Computed values

* cubic Au4In7Cu (P-43m): hybrid DFT (HSE06) formation energy per atom -0.20 eV atom⁻¹
* trigonal Nb2W4Mo3 (P-3m1): hybrid DFT (HSE06) (remark: doubtful: it includes the strain energy of another functional's geometry) formation energy per atom -0.05 eV atom⁻¹
* tetragonal Hf8Rh2AgAu (I4/mmm): hybrid DFT (HSE06) formation energy per atom -0.50 eV atom⁻¹
* pyrite-type manganese ditelluride (Pa-3): DFT (LDA) (remark: doubtful: it includes the strain energy of another functional's geometry) formation energy per atom 0.22 eV atom⁻¹ [observed: formation enthalpy -30 kcal/mol (298 K)]
* orthorhombic K2SnAs2 (Ibam): r2SCAN+rVV10 formation energy per atom -0.53 eV atom⁻¹
* orthorhombic BeSiN2 (Pna21): DFT (r2SCAN) formation energy per atom -1.39 eV atom⁻¹
* rhombohedral KSr2Ir (R-3m): r2SCAN+rVV10 formation energy per atom 0.06 eV atom⁻¹
* monoclinic Mg2CrTaN4 (P2/m): SevenNet-0 (machine-learned potential) formation energy per atom -0.92 eV atom⁻¹
* θ-aluminum(III) oxide (C2/m): DFT (r2SCAN) formation energy per atom -3.29 eV atom⁻¹ [observed: Al2O3 (phase not stated): formation enthalpy -1676 kJ/mol (298.15 K)]
* rhombohedral La3O3Se (R-3): DFT (r2SCAN) formation energy per atom -3.28 eV atom⁻¹
* rhombohedral Cd2GeTe2Se (R3m): r2SCAN+rVV10 formation energy per atom -0.39 eV atom⁻¹
* Rb2AuTaTe4 (Fddd): r2SCAN+rVV10 formation energy per atom -0.72 eV atom⁻¹
* orthorhombic dicalcium lead tetraoxide (Pbam): DFT (r2SCAN) formation energy per atom -2.36 eV atom⁻¹
* W2MoNi (P4/mmm): revTPSS formation energy per atom 0.17 eV atom⁻¹
* Fe2Pt3Ni7 (C2/m): hybrid DFT (HSE06) formation energy per atom -0.38 eV atom⁻¹
* NaCl-type neodymium monobismuthide: DFT (r2SCAN) formation energy per atom -1.21 eV atom⁻¹ [observed: formation enthalpy -222.9 kJ/mol (at room temperature, by direct calorimetry)]